{"compound": "tetragonal FeO (iron(II) oxide)", "space_group": "I4/mmm", "method": "r2SCAN+U", "formation energy [eV/atom]": -1.42, "experiment": "FeO (Fm-3m): formation enthalpy = -272 kJ/mol (powder, tabulated thermochemical value)"}
{"compound": "rhombohedral TbBiTe3", "space_group": "R-3m", "method": "r2SCAN+rVV10", "lowest optical vibration [cm⁻¹]": 14, "highest vibration at Γ, with the longitudinal shift [cm⁻¹]": 164}
{"compound": "Ca3NSb", "space_group": "Pm-3m", "system": "+1.6% uniaxial strain along [001]", "method": "PBEsol", "electron effective mass [m_e]": 0.15}
{"compound": "half-Heusler lithium zinc arsenide", "space_group": "F-43m", "method": "HSE06@PBE", "calculated smallest direct gap [eV]": 1.554, "experiment": "band gap = 1.5 eV (direct)"}
{"compound": "tetragonal Cs2AsF5", "space_group": "I4mm", "method": "a learned potential, at 300 K with vibrations, on a structure that the potential relaxed and DFT didn't", "volume at 300 K with vibrations by a learned potential [Å³ per atom]": 22.92}
{"compound": "orthorhombic VW2CrB6", "space_group": "Amm2", "method": "r2SCAN", "largest atomic moment [μB]": 1.99, "magnetisation [T]": 0.00, "size of the spin polarisation at Fermi level [%]": 0.0, "lead of parallel spins over the best other order [meV per magnetic atom]": -7}
{"compound": "trigonal SrMgSbH", "space_group": "P3m1", "method": "HSE06", "calculated band gap [eV]": 2.04}
{"compound": "monoclinic RbKCu2H4", "space_group": "P2/c", "method": "HSE06", "calculated least direct gap [eV]": 2.60}
{"compound": "tetragonal Ba2IBrF2", "space_group": "P4/nmm", "method": "r2SCAN", "density [g/cm³]": 5.21, "energy above competing phases [meV/atom]": 10, "cohesive energy [eV/atom]": 4.71}
{"compound": "tetragonal YPt2B2C (yttrium platinum borocarbide)", "space_group": "I4/mmm", "method": "PBEsol with the coupling to phonons", "Sommerfeld coefficient γ [mJ/(mol K²)]": 13.47}
{"compound": "CaCu5-type YCu5", "space_group": "P6/mmm", "method": "PBEsol", "bulk modulus [GPa]": 126}
{"compound": "infinite-layer SrFeO2", "space_group": "P4/mmm", "method": "r2SCAN, averaged at 300 K", "mean hole mass [mₑ]": 0.817}
{"compound": "TaZrNbN3", "space_group": "P3m1", "method": "r2SCAN", "density of states within about 0.4 eV of the Fermi level [states/eV per atom]": 0.391}
{"compound": "monoclinic KAuTe2", "space_group": "P2/c", "method": "HSEsol", "formation energy [eV/atom]": -0.49}
{"compound": "trigonal NiF3 (nickel trifluoride)", "space_group": "P312", "method": "r2SCAN", "magnetic moment [μB/atom]": 0.25}
{"compound": "orthorhombic Cs4SnSiP4", "space_group": "I222", "method": "r2SCAN", "volume [Å³/atom]": 35.5}